Computed values

| Crystal | Symmetry | Method | Result | lab value |
|---|---|---|---|---|
| BeZnGe2As4 | I-42m | Boltzmann equation in the hybrid HSE06 | coherence (tunnelling) conductivity normalised to total κ_L at 300 K (HSE06 + BTE) 0.00 %; lattice thermal conductivity anisotropy ratio κ_max/κ_min at 300 K (BTE, HSE06) 1.32; lowest principal lattice thermal conductivity (LTC) at 300 K from an HSE06 phonon BTE calculation 24.58 W/(m·K); average fractional linewidth Γ/ω at T = 300 K from the HSE06 phonon BTE 0.40 %; directionally averaged HSE06 κ_L at 300 K 29.79 W/(m·K) | - |
| wurtzstannite copper zinc tin sulphide | - | Boltzmann equation in the hybrid HSE06 | coherence (tunnelling) conductivity normalised to total κ_L at 300 K (HSE06 + BTE) 1.92 %; lattice thermal conductivity anisotropy ratio κ_max/κ_min at 300 K (BTE, HSE06) 1.18; lowest principal lattice thermal conductivity (LTC) at 300 K from an HSE06 phonon BTE calculation 7.80 W/(m·K); average frequency-normalised phonon broadening at 300 K at the HSE06 level 2.6 %; directionally averaged HSE06 κ_L at 300 K 8.68 W/(m·K) | Cu2ZnSnS4 (I-4): thermal conductivity = 5.1 W/(m K) (single crystal, 295 K, 3-omega method) |
| CrAl3Mg2S8 | R-3m | Boltzmann equation in the hybrid HSE06 | coherence (tunnelling) conductivity normalised to total κ_L at 300 K (HSE06 + BTE) 3.40 %; average fractional linewidth Γ/ω at T = 300 K from the HSE06 phonon BTE 1.04 % | - |
| Cu3AsS4 | Pmn21 | Boltzmann equation in the hybrid HSE06 | coherence (tunnelling) conductivity normalised to total κ_L at 300 K (HSE06 + BTE) 4.24 %; lattice thermal conductivity anisotropy ratio κ_max/κ_min at 300 K (BTE, HSE06) 1.27; lowest principal lattice thermal conductivity (LTC) at 300 K from an HSE06 phonon BTE calculation 3.42 W/(m·K); average fractional linewidth Γ/ω at T = 300 K from the HSE06 phonon BTE 4.38 %; directionally averaged HSE06 κ_L at 300 K 3.78 W/(m·K) | thermal conductivity = 3.02 W/(m K) (300 K) |